{"formula": "CuMg2Ta2O8", "sg": "C2/c", "xc": "r2SCAN+U", "formation energy relative to the convex hull [meV atom⁻¹]": 55, "density ρ [g/cc]": 6.93, "SOC-corrected formation energy [eV/atom]": -2.789}
{"formula": "Sr2ZnSbO6", "sg": "Fm-3m", "xc": "r2SCAN, from the Fermi surface", "average Drude plasma frequency [eV]": 2.46}
{"formula": "Er7C2NI12", "sg": "P-1", "experimental value": "volume = 33.56 Å³/atom (diffraction)", "xc": "r2SCAN+rVV10", "mean atomic volume [Å3/atom]": 33.3}
{"formula": "Al2Se3", "sg": "Cc", "experimental value": "band gap = 3.1 eV (α, monoclinic)", "xc": "GW (G₀W₀@r2SCAN)", "calculated bandgap energy [eV]": 3.55}